First-principles data

Calculations on Li8Ag (I4/mmm) with r²SCAN yield a reflectance at 589 nm of 93.01 %, a refractive index at 589 nm of 0.214, an extinction coefficient at 589 nm of 3.284, a refractive index at 193 nm of 0.544 and an extinction coefficient at 193 nm of 0.868.
In experiments on SrSnO3 (Pnma), the thermal conductivity is 4.5 W/(m K) (polycrystal, 295 K). Calculations on SrSnO3 (R-3) with Boltzmann equation in the hybrid HSE06 yield a share of the lattice thermal conductivity that is tunnelling between modes in HSE06 at 300 K of 3.43 %, a ratio of the best direction's lattice thermal conductivity to the worst's at 300 K by the Boltzmann equation in HSE06 of 1.35, a lattice thermal conductivity in its worst direction at 300 K by the Boltzmann equation in HSE06 of 6.08 W/(m K), a mean width of the phonons, as a share of their frequency, in HSE06 at 300 K of 1.8 % and a mean lattice thermal conductivity at 300 K by the Boltzmann equation in HSE06 of 7.52 W/(m K).
With r²SCAN, we obtain for the YMgCo2Ni2 (110) surface (Imm2) a work function of 4.0 eV.
With r²SCAN+U+rVV10, we obtain for Tl3In3VBr8 (R-3m) a hole mass (in the ab plane) of 1.3 m_e and a hole mass (along c) of 1.0 m_e.